First-principles data

crystal & symmetry & case & method & remark & result & measured \\
\hline
BiSbSe4 & C2/m & - & r2SCAN+D3(BJ) & doubtful: it relaxed to a cell whose proportions differ from the given one's by over 8% & E$_{form}$ -0.20 eV per atom & - \\
CrSb$_{3}$(PO$_{4}$)$_{6}$ & No. 146 & - & r2SCAN+U & - & n(Cr 3d) per atom summed over filled states 4.0; chromium 3d band centre (filled states only, valence band top at zero) -1.97 eV; n(Sb 5s) per atom summed over filled states 0.6; antimony 5s band centre (filled states only, valence band top at zero) -11.32 eV; n(Sb 5p) per atom summed over filled states 1.1; antimony 5p band centre (filled states only, valence band top at zero) -7.92 eV & - \\
Sr$_{2}$BiScO$_{6}$ & No. 14 & Sr-site vacancy & r2SCAN with HSE06 band edges & - & ε(2+/+) − E$_{v}$ 0.67 eV; E$_{c}$ − ε(2+/+) 3.03 eV; ε(-/2-) − E$_{v}$ 1.19 eV; E$_{c}$ − ε(-/2-) 2.51 eV & - \\
Ag$_{2}$MgGeTe$_{4}$ & No. 82 & temperature: 900, bands: hse06, carriers: electrons, doping: 19 & r2SCAN's bands fitted to HSE06's (with spin-orbit coupling) & - & SOC-included HSE06 gap of the input bands 0.93 eV & - \\
NiCo$_{3}$As$_{3}$S$_{5}$ & No. 146 & - & r2SCAN + SOC & - & spin-only magnetisation 0.13 T & - \\
GdScO$_{2}$ & No. 166 & fixed LuScO$_{2}$ cell & PBEsol & - & net magnetization 1.73 μ_B/atom & - \\
NaTlS2 & R-3m & - & HSE06 & - & calculated bandgap energy 1.53 eV & - \\
ordered InAs$_{0.75}$P$_{0.25}$ & No. 25 & - & DD-RSH-CAM with spin-orbit coupling & - & offset of the lowest direct gap above the band gap calculated with DD-RSH-CAM 0.00 eV & - \\
Dy$_{2}$O$_{3}$ & No. 166 & spin-paired calculation & r2SCAN & 4f levels left out & calculated bandgap energy 4.14 eV & Dy2O3 (Ia-3): band gap = 4.9 eV (optical edge) \\
CsSi(P2O7)F & P21 & at 300 K & r2SCAN & - & phonon thermal conductivity along the a axis 3.7 W/(m·K); lattice contribution to the b-axis thermal conductivity 1.6 W/(m·K); c-axis lattice thermal conductivity 0.70 W/(m·K) & - \\
Mo5C2 & C2/c & - & r2SCAN & - & second-order elastic constant C$_{46}$ -9.8 GPa & - \\
Ba3SrCa2Te6 & C2/m & (100) surface, ending in Te over BaCaTe, from the bulk band edges & HSE06 & - & E$_{vac}$ − E$_{CBM}$ 2.70 eV & - \\
ZrTi2Pd4As4 & Pm & - & r2SCAN & - & E$_{form}$ -0.80 eV per atom & - \\
AlAmTeO$_{6}$ & No. 163 & - & r2SCAN & - & distance to the convex hull 0.0 meV/atom; E$_{coh}$ 5.20 eV per atom; calculated density 7.27 g cm⁻³; ΔE$_{f}$ with SOC -2.404 eV per atom & - \\
AgAu2 & P2/m & no spin & r2SCAN & - & V/N 17.4 Å^3/atom & - \\
Pd$_{5}$Sn & No. 12 & biaxially strained by +3% in the (010) plane, cell otherwise fixed & PBEsol & - & lowest zone-center optical phonon frequency (negative if imaginary) 90.58 cm⁻¹ & - \\
Cs2CeZnO4 & #82 & - & r2SCAN & - & distance to the convex hull 76 meV/atom; E$_{coh}$ 4.50 eV per atom; calculated density 5.25 g cm⁻³ & - \\
TaTiNb4Si4 & P4/m & +1% biaxial strain in the (001) plane & SevenNet-0 (machine-learned potential) & - & lowest zone-center optical phonon frequency (negative if imaginary) 67.29 cm⁻¹ & - \\
Ca$_{2}$PdPtZn(011) surface & No. 44 & Ca-terminated, with Pt beneath & r2SCAN & - & electron work function 3.02 eV & - \\
YMg3Ir & P21/m & 193Ir Mössbauer spectrum & r2SCAN & - & Ir isomer shift relative to Ir metal 1.34 mm/s & - \\
GeSe & R-3m & at 600 K & r2SCAN+rVV10 & - & median group velocity v$_{g}$ of the heat carriers in the direction of maximum thermal conductivity 1.7 km/s; median lifetime of heat-carrying phonons along the direction of highest thermal conductivity 6.8 ps & - \\
Ti$_{4}$AuC$_{3}$ & No. 194 & - & r2SCAN & - & worst-axis resistivity scaling figure of merit ρ$_{0}$ × λ 19.0 ×10⁻¹⁶ Ω m² & - \\
ordered In$_{0.5}$Ga$_{0.5}$Te & No. 156 & - & rVV10 & - & lowest zone-center optical phonon frequency (negative if imaginary) 18.03 cm⁻¹ & - \\
Hf$_{3}$PTe$_{3}$ & No. 214 & - & r2SCAN & - & avg. Bader vol. (Hf) 14.7 Å3; avg. Bader vol. (P) 23.7 Å3; avg. Bader vol. (Te) 34.8 Å3 & - \\